DFT results

formula; symmetry; system; method; volume per atom [Å3/atom]; measured
zinc aluminum selenide ZnAl₂Se₄; R3̄m, no. 166; +1% biaxial strain in the (0001) plane; r²SCAN+D3(BJ); 24; unstrained ZnAl2Se4 (I-4): volume = 23.58 Å³/atom (diffraction)
potassium lead cerium sulfide K₂PbCeS₄; P2/m, no. 10; -; r²SCAN+rVV10; 27; -
intermetallic WIr₅Al₄; P4/mmm, no. 123; -; r2SCAN; 14; -
molybdenum carbide Mo₃C₂; Pnma, no. 62; -; r2SCAN; 11; -